Q: What does r2SCAN+rVV10 give for Bi2Ge2Te5 (R3m) (at 300 K)?
A: The lattice thermal conductivity (a) is 1.9 W/(m K), the lattice thermal conductivity (b) is 1.9 W/(m K) and the lattice thermal conductivity (c) is 0.37 W/(m K).

Task: estimate the r2SCAN+rVV10 result for Cs3ScU2Te6 (C2/m).
Answer: formation energy -1.32 eV/atom

Task: estimate the optB88-vdW result for In3Ga2P2Sb3 (R3m) (remark: doubtful: it includes the strain energy of another functional's geometry).
Answer: formation energy -0.09 eV/atom

Q: What does HSE06 give for Sr2CuMnO3S (P4/nmm)?
A: The calculated least direct gap is 0.28 eV.

Task: estimate the HSE06 + SOC result for In2Te2Se (Cc).
Answer: undoped conductivity over relaxation time (best conducting, 900 K) 0.00039 ×10¹⁸ per Ω m s, undoped conductivity over relaxation time (second, 900 K) 0.00037 ×10¹⁸ per Ω m s and undoped conductivity over relaxation time (third, 900 K) 0.00032 ×10¹⁸ per Ω m s

Q: What does r2SCAN give for Ag3AuS2 (R32)?
A: The volume is 23.8 Å³/atom.
Measurements on Ag3AuS2 (P4132) find a volume of 19.13 Å³/atom (diffraction).

Q: What does r2SCAN+rVV10 with HSE06 band edges give for Fm-3m CaSe(100) on P4/nmm BaZrN2(001)?
A: The valence offset (film less substrate) is 0.121 eV and the conduction offset (film less substrate) is 0.984 eV.

Q: What does r2SCAN+rVV10 give for NpBrClF (R3m)?
A: The field gradient Vzz (Br) is 0.52 ×10²¹ V/m², the field gradient's asymmetry (Br) is 0.00, the quadrupole coupling size (Br) is 3.91 MHz, the highest NQR line (Br) is 1.95 MHz, the field gradient Vzz (Cl) is -0.028 ×10²¹ V/m² and the field gradient's asymmetry (Cl) is 0.00.